DFT results

With r2SCAN, we obtain for SScSeZr (R3m, #160) a Bader partial charge averaged over Sc sites of 1.58 e, a Bader partial charge averaged over Zr sites of 1.46 e, a Bader partial charge averaged over Se sites of -1.39 e and a Bader partial charge averaged over S sites of -1.65 e.

With revPBE+D3, we obtain for rock-salt TiC (Fm-3m) a formation enthalpy of -0.93 eV/atom. Experiment gives TiC (Fm-3m) a formation enthalpy of -184.1 kJ/mol, or -0.954 eV/atom (298.15 K, oxygen bomb calorimetry).

With r2SCAN+rVV10, we obtain for Cu8W (I4/mmm, #139) a near-Fermi-level density of states (DOS, window half-width ≈ 0.2 eV) of 0.435 states/eV per atom.

With PBE+D3, we obtain for BaCuSeF (P4/nmm) a calculated band gap of 1.43 eV. In experiments on BaCuSeF (P4/nmm), the band gap is 3.0 eV (optical measurement).

Calculations on BrCl5MnTl2 (I4mm, #107) with r2SCAN0 yield a calculated band gap of 2.21 eV.

Calculations on lithium indium tungstate (C2/c, #15) with r2SCAN yield an elastic constant C46 of -14.1 GPa.

Calculations on Al4O11Pu4 (Pm, #6) with r2SCAN yield an E_hull of 59 meV/atom, a cohesive energy of 6.35 eV/atom, a theoretical density of 9.96 g/cc and a formation enthalpy with spin-orbit coupling of -3.236 eV/atom.

Calculations on AlCrWO6 (P-31c) with r2SCAN+U yield a magnitude of the Cr quadrupole coupling constant of 0.711 MHz, a highest ν_NQR(Cr) of 0.357 MHz, an EFG tensor eigenvalue Vzz for W of 14.4 ×10²¹ V/m², an asymmetry parameter of the electric field gradient at W of 0.00, an EFG tensor eigenvalue Vzz for O of 4.57 ×10²¹ V/m² and an asymmetry parameter of the electric field gradient at O of 0.80.

With r2SCAN with HSE06 band edges, we obtain for Cl_F in PbFCl-type strontium fluorochloride (in the growth that favours it most) (remark: further charges may be stable) a formation energy with the Fermi level at midgap of 1.10 eV.

With r2SCAN+SOC, we obtain for Lu substituting for Cr in Cr (Im-3m) (1 in 32) a near-Fermi-level density of states (DOS, window half-width ≈ 0.4 eV) of 0.642 states/eV per atom.

Calculations on O_i in bismuth tungstate (Pca21, #29) with r2SCAN with HSE06 band edges yield a 0–0 transition energy for electron capture starting from charge state -1 of 1.83 eV, a relaxation energy for electron capture in charge state -1 of 1.47 eV, a mean phonon energy Eph for capture of an electron by the -1 charge state of 53 meV, a lower-bound Huang-Rhys factor for capture of an electron by the defect with charge -1 of 28.0 and a classical barrier height Eb for radiationless electron capture at defect charge -1 of 0.02 eV.

Calculations on cesium tetrabromothallate(III) (P212121, #19) with r2SCAN and r2SCAN+rVV10 (remark: signs depend on the cell's orientation) yield a r52 of 5.07 pm/V, a r63 of 2.97 pm/V and a r41 of 2.65 pm/V.